Calculated properties

Task: estimate the HSE06 result for Ga2TeSe2 (Cc).
Answer: theoretical electronic band gap 1.3 eV

Task: estimate the r²SCAN+rVV10 result for Li2SrGeTe4 (I-42m).
Answer: theoretical electronic band gap 0.3 eV

Task: estimate the HSE06 result for ScPt₂ (I4/mmm).
Answer: theoretical electronic band gap 0.0 eV
As measured, ScPt2 (Laves, Fd-3m) has a band gap of 0 eV (a metal, no gap).

Task: estimate the HSEsol result for SrAu₂O₄ (I4₁/a).
Answer: theoretical electronic band gap 3.4 eV

Task: estimate the HSE06 result for a (101̄0)-oriented ScAg₃Zn₂ surface (P6₃/mmc) (11.6 Å thick film).
Answer: theoretical electronic band gap 0.0 eV

Q: What does HSE06+D3(BJ) give for Sn₃SSe₅ (R3) (shear strain of +3.6% between the [11̄00] and [112̄0] directions)?
A: The theoretical electronic band gap is 1.2 eV.
Measurements on unstrained Sn3SSe5 (alloy, P-3m1) find an optical gap of 1.41 eV (300 K, piezoreflectance).

Task: estimate the r²SCAN result for GaNbO₄ (C2/m).
Answer: theoretical electronic band gap 4.0 eV

Task: estimate the PBEsol+DMFT result for LuCuCoP2 (I-4m2).
Answer: theoretical electronic band gap 0.0 eV